Calculated properties

Calculations on LaCe2I6 [P-1] with r2SCAN+rVV10 yield an average electron effective mass of 40.00 m0.
Experiment gives BiVO4 (Pbcn) a volume of 13.46 Å³/atom (diffraction). With r²SCAN, we obtain for BiVO4 (bismuth vanadate) [Ama2] a volume of 18 Å³/atom.